First-principles data

When a (112)-oriented O8 Si1 Zr3 surface in I-42m (O-terminated, with O and 2 O beneath, from the bulk band edges) is calculated with r2SCAN, the VBM depth below vacuum is 7.35 eV. We ran r2SCAN on a (001) surface slab of As1 Ca1 Li1 (~8 Å thick, outermost Ca replaced by Sr) and found that its VBM depth below vacuum is 2.12 eV. We ran r2SCAN on a (001)-oriented B2 Ba2 O6 Sr1 surface in C2/m and found that its VBM depth below vacuum is 4.28 eV. We ran r2SCAN on a (001)-oriented Ca4 Mg1 S5 surface in I4/m and found that its VBM depth below vacuum is 5.16 eV. We ran r2SCAN on a (001)-oriented H8 Li3 N4 Na1 surface in I-4 (terminated by half a layer of Na, with 2 H beneath, from the bulk band edges) and found that its VBM depth below vacuum is 4.23 eV. We ran r2SCAN+rVV10 on the (201) surface of As2TeSe2 in C2/m (ending in Se over Se and AsTe, from the bulk band edges) and found that its VBM depth below vacuum is 5.23 eV. Experimentally, Sn2S3 (Pnma) has a surface ionisation energy of 4.66 eV (single crystal, XPS valence band edge and secondary electron cutoff). We ran r2SCAN+rVV10 on the (101) surface of ottemannite Sn2S3 in Pnma (ending in Sn over half a plane of S and 2 S, from the bulk band edges) and found that its VBM depth below vacuum is 4.87 eV. We ran LDA on a (110)-oriented ordered Sn0.2Ge0.8 surface in I41/a (9.8-Å-thick slab passivated with hydrogen) and found that its VBM depth below vacuum is 4.44 eV. We ran HSE06 on a (01-12)-oriented Ba2 Re6 S11 surface in R-3c (terminated by half a layer of S, with BaS beneath, from the bulk band edges) and found that its VBM depth below vacuum is 4.83 eV. We ran r2SCAN on a (021)-oriented Ca3 Hg1 O4 surface in Pmmn and found that its VBM depth below vacuum is 3.62 eV. When a (100)-oriented Cd1 Mg14 O16 Zn1 surface in Pmmm (Mg8O8-terminated, with Mg6CdZnO8 beneath, from the bulk band edges) is calculated with r2SCAN, the VBM depth below vacuum is 4.04 eV. We ran r2SCAN+D3(BJ) on a sheet of In2S3 in Cm (2 layers) (remark: doubtful) and found that its VBM depth below vacuum is 6.97 eV. When a (001)-oriented As3 Be2 P1 Sn2 surface in C2 (terminated by half a layer of As, with Sn beneath, from the bulk band edges) is calculated with HSE06, the VBM depth below vacuum is 4.93 eV. When a (100)-oriented Cl1 Fe1 O5 surface in C2/c is calculated with r2SCAN+U+rVV10, the VBM depth below vacuum is 7.66 eV. Experimentally, Ge (Fd-3m) has a surface ionisation energy of 4.8 eV (300 K, photoelectric threshold). We ran HSE06 on a (100)-oriented diamond-cubic germanium surface (Ge-terminated, with Ge beneath, from the bulk band edges) and found that its VBM depth below vacuum is 4.71 eV. When a (001) surface slab of ordered Mg0.2Cd0.8O (~9 Å thick, outermost Cd replaced by Ca) is calculated with r2SCAN, the VBM depth below vacuum is 4.05 eV. When the (0001) surface of La2TeF4 in R-3m (ending in F over F and La, from the bulk band edges) is calculated with HSE06, the VBM depth below vacuum is 4.21 eV. When a (100)-oriented Ag2 Cd1 Ge1 S4 surface in I-42m (13.9 Å thick film) is calculated with HSE06, the VBM depth below vacuum is 6.77 eV. When a (210)-oriented Pb3 Sn1 Te4 surface in Pm-3m (Pb2Te2-terminated, with PbSnTe2 beneath, from the bulk band edges) is calculated with HSE06, the VBM depth below vacuum is 4.00 eV. When the (100) surface of Ba2Hf3O8 in C2/m is calculated with r2SCAN, the VBM depth below vacuum is 3.32 eV. We ran r2SCAN on a (100)-oriented ullmannite-type BiIrSe surface (BiSe-terminated, with Ir beneath, from the bulk band edges) and found that its VBM depth below vacuum is 5.04 eV. When the (001) surface of Ca2MnN3 in P-1 (5.8 Å film) is calculated with r2SCAN, the VBM depth below vacuum is 3.12 eV. When the (101) facet of disilicon carbide (Si2C) in P43212 is calculated with r2SCAN, the VBM depth below vacuum is 5.38 eV. We ran sX-LDA on the (010) surface of MgZnS2 in Pmc21 (13.5 Å film) and found that its VBM depth below vacuum is 6.84 eV. We ran r2SCAN+U on a (10-14)-oriented C2 Ca1 Ni1 O6 surface in R-3 and found that its VBM depth below vacuum is 6.30 eV. When a (010)-oriented S1 Sb2 W1 surface in C2/m (4.8 Å thick film) is calculated with PBEsol, the VBM depth below vacuum is 4.21 eV. When a (110)-oriented Ag1 Nb2 P1 S10 surface in C2/c (S-terminated, with AgS3, P, Ag and S beneath, from the bulk band edges) is calculated with HSE06, the VBM depth below vacuum is 5.91 eV. When a (100)-oriented Ag1 Al5 Se8 surface in P-42m (terminated by half a layer of AgAl2, with 2 Se beneath, from the bulk band edges) is calculated with HSE06, the VBM depth below vacuum is 6.36 eV. When a (100)-oriented F7 La1 Ti1 surface in P21/c (F-terminated, with TiF4 beneath, from the bulk band edges) is calculated with r2SCAN, the VBM depth below vacuum is 10.22 eV. We ran HSE06 on a (01-15)-oriented rhombohedral K2Sn2O3 surface in R-3m (terminated by half a layer of KO, with Sn beneath, from the bulk band edges) and found that its VBM depth below vacuum is 3.50 eV. When a (01-12)-oriented B12 Br1 Cs3 H12 surface in R-3m (terminated by half a layer of Cs, with 2 H beneath, from the bulk band edges) is calculated with r2SCAN, the VBM depth below vacuum is 5.62 eV. When a (210)-oriented ordered Mg0.75Hg0.25Se surface in P-43m (terminated by half a layer of Mg, with Se, Mg (out of MgHg) and Se beneath, from the bulk band edges) is calculated with HSE06, the VBM depth below vacuum is 6.99 eV.